tetragonal Cu6La2P5 [I4/mmm] by r2SCAN meta-GGA → formation energy from the elements -0.67 eV/atom
orthorhombic BGaO4Sr [Pccn] by r2SCAN meta-GGA → mean atomic volume 14.2 Å^3/atom; vs experimental value: volume 14.18 Å³/atom (diffraction)